Calculated properties

IrKTe<sub>2</sub> (#166) | r2SCAN | elastic modulus C<sub>33</sub>: 52.99 GPa | elastic modulus C<sub>44</sub>: 21.80 GPa | Voigt-Reuss-Hill Poisson ratio ν<sub>VRH</sub>: 0.262 | longitudinal sound velocity v<sub>l</sub> (polycrystalline): 3.466 km s⁻¹ | polycrystalline shear wave velocity: 1.967 km s⁻¹ | Debye temperature (elastic): 213.9 K
Ti<sub>5</sub>O<sub>9</sub> (#2) | r2SCAN | a: 5.578 Å | unit-cell parameter b: 7.113 Å | c-axis lattice parameter: 8.476 Å [experiment: a = 5.569 Å (X-ray diffraction, on the paper's own axes)]
Sr2Sb2O2Se3 (C2/m), F on O's site, in the growth that favours it most | r²SCAN with HSE06 band edges (remark: By its imaginary polar vibration the perfect crystal would distort at 0 K, and these numbers are for the undistorted form) | ΔE<sub>f</sub>(q = 0) with the Fermi energy at the VBM: 1.28 eV | ΔE<sub>f</sub>(q = -1) with the Fermi energy at the VBM: 2.05 eV
TlAgCd2Cl8 (P2/m) | r²SCAN+rVV10 | main component V<sub>zz</sub> of the EFG tensor at Tl: 18.4 ×10²¹ V/m² | η of the EFG at Tl: 0.11 | main component V<sub>zz</sub> of the EFG tensor at Ag: 1.10 ×10²¹ V/m² | η of the EFG at Ag: 0.16 | main component V<sub>zz</sub> of the EFG tensor at Cd: 4.60 ×10²¹ V/m² | η of the EFG at Cd: 0.53